At the r²SCAN level, BiAsTe (space group Pnma) shows a volume of 31.6 Å³ per atom.
According to GGA-PBEsol, Hf4CN3 (space group No. 123) has a volume of 11.6 Å³ per atom.
At the HSE06+D3 level, C4Br4S3 (space group P-1) (-0.75% biaxial strain in the (010) plane) shows a volume of 24.8 Å³ per atom.
According to GGA-PBEsol, VW3 (space group Immm) (-2.4% biaxial strain in the (010) plane) has a volume of 14.6 Å³ per atom.
At the r²SCAN level, RhRuCoV (space group No. 47) shows a volume of 12.7 Å³ per atom.
At the r²SCAN level, Be2RaAs2 (space group No. 139) shows a volume of 20.7 Å³ per atom.
At the r²SCAN level, GaNb4C2N (space group No. 187) shows a volume of 12.9 Å³ per atom.
According to r²SCAN, InLiS2 (space group No. 164) has a volume of 18.8 Å³ per atom. When InLiS2 (Pna21) is measured, the volume is 22.43 Å³/atom (diffraction).